Computed values

Ti3MoCuNi [I4/mmm] by PBEsol+DMFT => electronic heat capacity coefficient 21.642 mJ/(mol K²)
KScCu2P2 [P-3m1, no. 164] by r2SCAN => convex hull distance ΔE_hull 0.0 meV per atom, cohesive energy (E_coh) 4.04 eV/atom, total DOS at the Fermi energy 0.19 per eV per atom, unenhanced Sommerfeld coefficient γ 2.70 mJ/(mol K²), density 4.02 g/cm3
VW3Mo8 [Immm] by r2SCAN => convex hull distance ΔE_hull 2 meV per atom, cohesive energy (E_coh) 6.18 eV/atom, total DOS at the Fermi energy 0.49 per eV per atom, unenhanced Sommerfeld coefficient γ 13.8 mJ/(mol K²), density 12.22 g/cm3, formation energy with SOC -0.036 eV/atom
Co5Se8 [F-43m], (001) surface, 9.7 Å film by PBEsol+DMFT => electronic heat capacity coefficient 24.50 mJ/(mol K²)
HfNi2Zn [Fm-3m, no. 225] by r2SCAN => convex hull distance ΔE_hull 18 meV per atom, cohesive energy (E_coh) 4.70 eV/atom, total DOS at the Fermi energy 0.58 per eV per atom, unenhanced Sommerfeld coefficient γ 5.44 mJ/(mol K²), density 11.06 g/cm3, formation energy with SOC -0.422 eV/atom
YGa3N4 [Cmc21, no. 36] by PET-MAD, harmonic, on a structure that the potential relaxed and DFT didn't => MLIP ratio of the top to the bottom of the first phonon gap (1 if gapless) 1, vibrational zero-point energy calculated with a machine learning force field 70.7 meV per atom, S_vib (298 K, MLIP) 143.2 J/(mol K)
Sc3VRu4 [P4/mmm] by r2SCAN => convex hull distance ΔE_hull 9 meV per atom, cohesive energy (E_coh) 5.79 eV/atom, total DOS at the Fermi energy 0.40 per eV per atom, unenhanced Sommerfeld coefficient γ 7.60 mJ/(mol K²), density 7.91 g/cm3
Mg2Pd3Al [P-3m1, no. 164] by r2SCAN => convex hull distance ΔE_hull 1 meV per atom, cohesive energy (E_coh) 4.02 eV/atom, total DOS at the Fermi energy 0.36 per eV per atom, unenhanced Sommerfeld coefficient γ 5.10 mJ/(mol K²), density 7.24 g/cm3
K4Zn3InF12 [Im-3m, no. 229] by r2SCAN => convex hull distance ΔE_hull 85 meV per atom, cohesive energy (E_coh) 3.77 eV/atom, total DOS at the Fermi energy 0.19 per eV per atom, unenhanced Sommerfeld coefficient γ 8.8 mJ/(mol K²), density 4.00 g/cm3
YGeS [P4/nmm, no. 129] by r2SCAN => convex hull distance ΔE_hull 66 meV per atom, cohesive energy (E_coh) 5.17 eV/atom, total DOS at the Fermi energy 0.30 per eV per atom, unenhanced Sommerfeld coefficient γ 2.13 mJ/(mol K²), density 5.12 g/cm3
FeP3O11 [C2/c, no. 15] by r2SCAN+U => isochoric molar heat capacity at 50 K 34 J/(mol K), isochoric molar heat capacity at 100 K 88 J/(mol K), isochoric molar heat capacity at 200 K 176 J/(mol K), isochoric molar heat capacity at 298 K 234 J/(mol K), isochoric molar heat capacity at 600 K 318 J/(mol K), isochoric molar heat capacity at 1000 K 351 J/(mol K)
Ca3Cu2Ga9 [Immm, no. 71] by r2SCAN => convex hull distance ΔE_hull 19 meV per atom, cohesive energy (E_coh) 3.26 eV/atom, total DOS at the Fermi energy 0.20 per eV per atom, unenhanced Sommerfeld coefficient γ 6.4 mJ/(mol K²), density 5.72 g/cm3
V(SeO3)2 [P21/c] by r2SCAN+U => isochoric molar heat capacity at 50 K 30.6 J/(mol K), isochoric molar heat capacity at 100 K 71.1 J/(mol K), isochoric molar heat capacity at 200 K 129.6 J/(mol K), isochoric molar heat capacity at 298 K 164.7 J/(mol K), isochoric molar heat capacity at 600 K 205.2 J/(mol K), isochoric molar heat capacity at 1000 K 216.9 J/(mol K)
LaRh3Si2 [P6/mmm, no. 191] by r2SCAN => convex hull distance ΔE_hull 44 meV per atom, cohesive energy (E_coh) 6.01 eV/atom, total DOS at the Fermi energy 0.23 per eV per atom, unenhanced Sommerfeld coefficient γ 3.24 mJ/(mol K²), density 8.40 g/cm3; vs experiment: LaRh3Si2 (Imma): Sommerfeld coefficient = 3 mJ/(mol K²) (below about 7 K, from the heat capacity, on a polycrystal)
Sr3Ge2P4 [P21/c, no. 14] by r2SCAN+rVV10 => isochoric molar heat capacity at 50 K 59.4 J/(mol K), isochoric molar heat capacity at 100 K 129.6 J/(mol K), isochoric molar heat capacity at 200 K 189.0 J/(mol K), isochoric molar heat capacity at 298 K 207.0 J/(mol K), isochoric molar heat capacity at 600 K 219.6 J/(mol K), isochoric molar heat capacity at 1000 K 223.2 J/(mol K)
ScHf2Zn9 [R-3m, no. 166] by r2SCAN => convex hull distance ΔE_hull 3 meV per atom, cohesive energy (E_coh) 2.78 eV/atom, total DOS at the Fermi energy 0.47 per eV per atom, unenhanced Sommerfeld coefficient γ 13.4 mJ/(mol K²), density 8.67 g/cm3, formation energy with SOC -0.280 eV/atom